First-principles data

With r2SCAN, we obtain for ScAuSb2 (Cm) a shear modulus of elasticity of 24.4 GPa, an E-modulus of 66.5 GPa, a transverse contraction ratio of 0.36, a density of 8.76 g cm⁻³, an inverse volume compressibility of 78.6 GPa and a universal elastic anisotropy (AU) of 2.3.

With r2SCAN, we obtain for Al₅Cu₂La (Immm, #71) a shear modulus of elasticity of 66.9 GPa, an E-modulus of 163 GPa, a transverse contraction ratio of 0.22, a density of 4.75 g cm⁻³, an inverse volume compressibility of 95.2 GPa and a universal elastic anisotropy (AU) of 0.07.

Calculations on scheelite-type O₄VY (I4₁/a, #88) with r2SCAN yield a shear modulus of elasticity of 64.3 GPa, an E-modulus of 169 GPa, a transverse contraction ratio of 0.32, a density of 4.78 g cm⁻³, an inverse volume compressibility of 154 GPa and a universal elastic anisotropy (AU) of 0.38. Experimentally, it has a bulk modulus of 138 GPa (powder, high-pressure XRD). Experimentally, O4VY (I41/amd) has a Young's modulus of 133 GPa, a Poisson's ratio of 0.33 (single crystal, Nd-doped) and a density of 4.22 g/cm³ (298 K).

Calculations on Fe₉HfTi₂ (R3̄m, #166) with r2SCAN yield a shear modulus of elasticity of 93.3 GPa, an E-modulus of 234 GPa, a transverse contraction ratio of 0.25, a density of 8.03 g cm⁻³, an inverse volume compressibility of 158 GPa and a universal elastic anisotropy (AU) of 0.13.